First-principles data

Formula, Symmetry, Case, Method, Remark, Result, experiment
triclinic C15H18N4, P-1, -, r2SCAN+rVV10, -, average C Bader charge 0.09 e; average H Bader charge 0.03 e; average N Bader charge -0.46 e, -
rhombohedral magnesium scandium titanium oxide Mg8Sc15TiO32, R-3m, -, PBE0, the magnetic order is undecided, largest site-resolved magnetic moment 0.68 μ_B; saturation magnetic polarisation J_s 0.02 T, -
tetragonal yttrium nickel gold carbide Y2NiAuC, P4/mmm, -, r²SCAN, -, shear elastic modulus 52.3 GPa; Young modulus 137 GPa; negative ratio of transverse to axial strain 0.31; crystal density 8.12 g/cm³; bulk modulus 116 GPa; universal elastic anisotropy (A_U) 0.76, -
interface between V2AlC and F-terminated diamond (110), -, -, r²SCAN, -, interface energy per unit area -2.48 J/m^2, -
tetragonal intermetallic Sm2Pd2Pb, P4/mbm, -, r²SCAN, -, "number of electrons in occupied 6p states per Pb atom 2.8; lead 6p band centre (filled states only, Fermi level at zero) -2.39 eV", -
orthorhombic AgYBaTe2S, Cmcm, for T = 300 K, r2SCAN+rVV10, -, third- to second-order force ratio F_3/F_2 in percent at classical thermal displacements 21; percent 4-phonon contribution to τ⁻¹ of heat-carrying phonons 8; 100 × κ_C/(κ_P + κ_C) 6, -
Sr2Zn4AlGaGe2, Amm2, -, OFR2, -, electronic density of states near the Fermi level (within about 0.2 eV) 0.235 states/eV per atom, -
1T-PtS2, P-3m1, -, optB86b-vdW, -, crystal density 7.86 g/cm³; formation energy with respect to competing phases -103 meV per atom, density 7.85 g/cm³ (300 K)
tetragonal intermetallic Ta5RuRh4, P4/mmm, -, r²SCAN, -, B_0 257 GPa, -
orthorhombic strontium calcium gallium germanide SrCaGaGe, Amm2, -, r²SCAN, -, "number of electrons in occupied 4p states per Ge atom 3.7; germanium 4p band centre (filled states only, Fermi level at zero) -1.78 eV", -
monoclinic chromium chloride CrCl3, C2/m, -, r2SCAN0, -, V/N 23.6 Å³ per atom, CrCl3 (P3212): volume 22.60 Å³/atom (diffraction)
trigonal Ti4CN3, P-3m1, -, PET-OMat-S (machine-learned potential), -, lowest optical phonon frequency at Γ (imaginary shown as negative) 119.6 cm⁻¹, -
orthorhombic intermetallic CaPd, Cmcm, -, r²SCAN, -, imaginary part of the interband dielectric function at 3 eV 7.2; imaginary part of the interband dielectric function at 5 eV 4.3, -
orthorhombic tungsten carbide W3C2, Cmcm, -, HISS, without LO-TO splitting, highest-frequency Γ mode without LO–TO splitting 785 cm⁻¹, -
film of Sc (0001) on YB6 (111), -, -, r2SCAN+rVV10, this method failed its lab check, work of separation 3.04 J/m^2; adhesion energy W_ad (capped at twice the metal's surface energy) 3.00 J/m^2; Young contact angle θ_Y 0 deg, -
orthorhombic AlBa2SbSe5, Cmc21, -, r2SCAN+rVV10 shifted to the HSE06 gap, -, calculated energy difference ΔE (absorption onset minus band gap) 0.38 eV; direct-transition absorption onset at α = 10 × 10⁴ cm⁻¹ 2.80 eV; α_dir(589 nm) 0.00 per μm; photovoltaic efficiency limit of a 0.5 μm film from direct optical transitions 13.5 %, -
tetragonal intermetallic MgTa2Pt9, P4/mmm, -, r²SCAN, -, principal component of the electric field gradient at the magnesium site 0.35 ×10²¹ V/m²; Mg quadrupolar asymmetry parameter η_Q 0.00; modulus of the magnesium nuclear quadrupole coupling e²Qq/h 1.71 MHz; highest Mg NQR frequency 0.512 MHz; principal component of the electric field gradient at the tantalum site -0.73 ×10²¹ V/m²; Ta quadrupolar asymmetry parameter η_Q 0.00, -
hexagonal MgTe (11-20)/TiO2 (112) [I41/amd] stack, -, -, r2SCAN+rVV10, -, work of separation 0.748 J/m^2; shortest film–substrate distance 1.96 Å; interface dipole potential 0.268 eV, -
tetragonal NbP (001)/cubic LaPd3 (100) stack, -, -, r2SCAN+rVV10, -, shortest film–substrate distance 2.53 Å, -
Y2Au3Zn6, P-62m, -, r²SCAN, -, Fermi-level DOS projected onto Y 4d orbitals (per eV per Y atom) 1.09; Fermi-level DOS projected onto Au 5d orbitals (per eV per Au atom) 0.077; Fermi-level DOS projected onto Zn 3d orbitals (per eV per Zn atom) 0.008, -
Fe5Ir3, Cmmm, -, r²SCAN, -, B_0 237 GPa, -
tetragonal intermetallic Y2Ni4Ga3Sn, P-4m2, -, r²SCAN, -, Fermi-level density of states 0.60 per eV per atom, -
monoclinic GeSeTe, C2/m, "ultrathin sheet, 1L", r2SCAN+D3(BJ)+SOC, -, energy of cleavage 0.37 J/m^2, -
scheelite-type CaSeO4, -, interstitial H (H_i), r2SCAN with HSE06 band edges, -, (+/0) level relative to the valence band maximum 3.24 eV; (+/0) level's depth below the conduction band minimum 2.53 eV; (0/-) level relative to the valence band maximum 3.40 eV; (0/-) level's depth below the conduction band minimum 2.38 eV, -